Simulation summary

compound & symmetry & case & theory & remark & result & expt. \\
\hline
Ti2FeRh9 & P4/mmm, tetragonal & - & r2SCAN & - & E_hull 7 meV atom⁻¹; E_coh per atom 5.74 eV atom⁻¹; total density of states (TDOS) at EF 0.74 per eV per atom; bare electronic specific heat coefficient γ 20.9 mJ/(mol K²); calculated density 10.82 g/cc & - \\
Gd2PIBr & P3m1, trigonal & - & r2SCAN+rVV10 & - & E_hull 4 meV atom⁻¹; E_coh per atom 4.87 eV atom⁻¹; total density of states (TDOS) at EF 0.28 per eV per atom; bare electronic specific heat coefficient γ 3.25 mJ/(mol K²); calculated density 6.23 g/cc; formation energy per atom including spin-orbit coupling -1.851 eV atom⁻¹ & - \\
Nb4GaC3 & P63/mmc & - & r2SCAN & - & Cv (T = 50 K) 22.4 J/(mol K); Cv (T = 100 K) 70.4 J/(mol K); Cv (T = 200 K) 124.8 J/(mol K); Cv (T = 298 K) 154.4 J/(mol K); Cv (T = 600 K) 185.6 J/(mol K); Cv (T = 1000 K) 194.4 J/(mol K) & - \\
a-Ge0.37Te0.3Se0.14S0.19 & - & - & r2SCAN+rVV10 & a learned potential made the glass & vibrational contribution to the entropy at 300 K 4.83 k_B per atom; E_ZPE 28.6 meV atom⁻¹ & - \\
La4YSe5 & I4/m, tetragonal & - & r2SCAN+rVV10 & - & E_hull 13 meV atom⁻¹; E_coh per atom 5.69 eV atom⁻¹; total density of states (TDOS) at EF 0.59 per eV per atom; bare electronic specific heat coefficient γ 13.9 mJ/(mol K²); calculated density 6.35 g/cc & - \\
BaSrAs6 & Cm, monoclinic & - & r2SCAN+rVV10 & - & E_hull 8 meV atom⁻¹; E_coh per atom 3.58 eV atom⁻¹; total density of states (TDOS) at EF 0.06 per eV per atom; bare electronic specific heat coefficient γ 1.12 mJ/(mol K²); calculated density 5.33 g/cc & - \\
NbS & Fm-3m, cubic & - & PBEsol+DMFT & - & electronic specific-heat coefficient γ 5.166 mJ/(mol K²) & - \\
Mg5Ga2 & Ibam, orthorhombic & - & r2SCAN & - & E_hull 0.0 meV atom⁻¹; E_coh per atom 2.18 eV atom⁻¹; total density of states (TDOS) at EF 0.35 per eV per atom; bare electronic specific heat coefficient γ 5.74 mJ/(mol K²); calculated density 3.07 g/cc & - \\
YTi2Co3 & P4/mmm, tetragonal & using the YHf2Co3 cell parameters & PBEsol+DMFT & - & electronic specific-heat coefficient γ 32.808 mJ/(mol K²) & - \\
Ho4FeGa12 & Im-3m, cubic & - & r2SCAN & - & E_hull 2 meV atom⁻¹; total density of states (TDOS) at EF 0.25 per eV per atom; bare electronic specific heat coefficient γ 10.2 mJ/(mol K²); calculated density 8.39 g/cc; μ_net without 4f moments 1.85 μB per formula unit & - \\
Nb5Pt4Cu & P4/mmm & - & r2SCAN & - & E_hull 44 meV atom⁻¹; E_coh per atom 6.42 eV atom⁻¹; total density of states (TDOS) at EF 0.60 per eV per atom; bare electronic specific heat coefficient γ 14.2 mJ/(mol K²); calculated density 13.67 g/cc; formation energy per atom including spin-orbit coupling -0.539 eV atom⁻¹ & - \\
NbSnS2Se2 & P-6m2, hexagonal & at 2 GPa & PBEsol+DMFT & - & electronic specific-heat coefficient γ 8.256 mJ/(mol K²) & - \\
Mg4NiBi & C2/c & - & r2SCAN & - & E_hull 42 meV atom⁻¹; E_coh per atom 2.45 eV atom⁻¹; total density of states (TDOS) at EF 0.37 per eV per atom; bare electronic specific heat coefficient γ 5.16 mJ/(mol K²); calculated density 4.52 g/cc; formation energy per atom including spin-orbit coupling -0.142 eV atom⁻¹ & - \\
CsU2O6 & P-1, triclinic & - & r2SCAN+U & - & E_hull 0.0 meV atom⁻¹; total density of states (TDOS) at EF 0.16 per eV per atom; bare electronic specific heat coefficient γ 3.33 mJ/(mol K²); calculated density 7.02 g/cc & CsU2O6 (α, rhombohedral): density = 7.107 g/cm³ (single crystal, calculated from X-ray cell, X-ray diffraction) \\
Ti2AlInN & P2/m, monoclinic & 1:1 superlattice & PBEsol+DMFT & - & electronic specific-heat coefficient γ 6.715 mJ/(mol K²) & - \\
MnFeB & Pmma, orthorhombic & - & r2SCAN & - & E_hull 80 meV atom⁻¹; E_coh per atom 4.93 eV atom⁻¹; total density of states (TDOS) at EF 0.58 per eV per atom; bare electronic specific heat coefficient γ 4.11 mJ/(mol K²); calculated density 7.02 g/cc & - \\
rock-salt TiC & Fm-3m, cubic & +0.5% uniaxial strain parallel to [110] & PBEsol+DMFT & - & electronic specific-heat coefficient γ 0.686 mJ/(mol K²) & unstrained TiC (B1 (NaCl type), Fm-3m): Sommerfeld coefficient = 0.51 mJ/(mol K²) \\
CrTa2Se6 & C2/m, monoclinic & - & r2SCAN+rVV10 & - & E_hull 10 meV atom⁻¹; E_coh per atom 4.94 eV atom⁻¹; total density of states (TDOS) at EF 0.26 per eV per atom; bare electronic specific heat coefficient γ 5.58 mJ/(mol K²); calculated density 7.22 g/cc; formation energy per atom including spin-orbit coupling -0.864 eV atom⁻¹ & - \\
Y2V4Si3C3 & C2/c & - & r2SCAN & - & E_hull 103 meV atom⁻¹; E_coh per atom 5.93 eV atom⁻¹; total density of states (TDOS) at EF 0.59 per eV per atom; bare electronic specific heat coefficient γ 16.7 mJ/(mol K²); calculated density 5.25 g/cc & - \\
Hf2MoMn3 & R-3m, rhombohedral & - & r2SCAN & - & E_hull 65 meV atom⁻¹; E_coh per atom 4.79 eV atom⁻¹; total density of states (TDOS) at EF 0.51 per eV per atom; bare electronic specific heat coefficient γ 7.14 mJ/(mol K²); calculated density 10.99 g/cc; formation energy per atom including spin-orbit coupling -0.125 eV atom⁻¹ & - \\
RuCoNi2 & Imm2, orthorhombic & - & PBEsol+DMFT & - & electronic specific-heat coefficient γ 30.240 mJ/(mol K²) & - \\
YFeCoP2 & I-4m2, tetragonal & - & r2SCAN & - & E_hull 64 meV atom⁻¹; E_coh per atom 5.00 eV atom⁻¹; total density of states (TDOS) at EF 0.44 per eV per atom; bare electronic specific heat coefficient γ 5.20 mJ/(mol K²); calculated density 6.34 g/cc & - \\
Pr2CuO4 & I4/mmm, tetragonal & - & PBEsol+DMFT & - & electronic specific-heat coefficient γ 2.961 mJ/(mol K²) & - \\
LaHf2Sn & Cmcm & - & r2SCAN & - & E_hull 0.0 meV atom⁻¹; E_coh per atom 5.48 eV atom⁻¹; total density of states (TDOS) at EF 0.54 per eV per atom; bare electronic specific heat coefficient γ 5.12 mJ/(mol K²); calculated density 9.30 g/cc; formation energy per atom including spin-orbit coupling -0.504 eV atom⁻¹ & - \\
Ti6PtAs2 & P-62m, hexagonal & - & PBEsol+DMFT & - & electronic specific-heat coefficient γ 22.068 mJ/(mol K²) & - \\
Ca2MgRu2 & Immm & - & PBEsol+DMFT & - & electronic specific-heat coefficient γ 4.595 mJ/(mol K²) & - \\
BaRu2Si2 & Fddd, orthorhombic & - & r2SCAN & - & E_hull 0.0 meV atom⁻¹; E_coh per atom 5.51 eV atom⁻¹; total density of states (TDOS) at EF 0.24 per eV per atom; bare electronic specific heat coefficient γ 2.90 mJ/(mol K²); calculated density 6.46 g/cc & - \\
MnGe & P63/mmc & - & r2SCAN & - & E_hull 30 meV atom⁻¹; E_coh per atom 3.68 eV atom⁻¹; total density of states (TDOS) at EF 0.27 per eV per atom; bare electronic specific heat coefficient γ 1.26 mJ/(mol K²); calculated density 6.50 g/cc & MnGe (P213): Sommerfeld coefficient = 16 mJ/(mol K²) \\
Zr4Co3Rh & Pm, monoclinic & - & r2SCAN & - & E_hull 104 meV atom⁻¹; E_coh per atom 5.65 eV atom⁻¹; total density of states (TDOS) at EF 0.54 per eV per atom; bare electronic specific heat coefficient γ 10.24 mJ/(mol K²); calculated density 8.00 g/cc & - \\
ZrCoPtZn & F-43m, cubic & - & r2SCAN & - & E_hull 58 meV atom⁻¹; E_coh per atom 5.02 eV atom⁻¹; total density of states (TDOS) at EF 0.31 per eV per atom; bare electronic specific heat coefficient γ 2.92 mJ/(mol K²); calculated density 11.07 g/cc; formation energy per atom including spin-orbit coupling -0.620 eV atom⁻¹ & - \\
Sc3MoO6 & R-3 & - & r2SCAN+U & - & vibrational entropy at 50 K 5 J/(mol K); vibrational entropy at 100 K 28 J/(mol K); vibrational entropy at 200 K 98 J/(mol K); vibrational entropy at 298 K 166 J/(mol K); vibrational entropy at 600 K 315 J/(mol K); vibrational entropy at 1000 K 437 J/(mol K) & - \\
Zr3ZnS & Cmcm & - & r2SCAN & - & E_hull 8 meV atom⁻¹; E_coh per atom 5.18 eV atom⁻¹; total density of states (TDOS) at EF 0.86 per eV per atom; bare electronic specific heat coefficient γ 10.10 mJ/(mol K²); calculated density 6.26 g/cc & - \\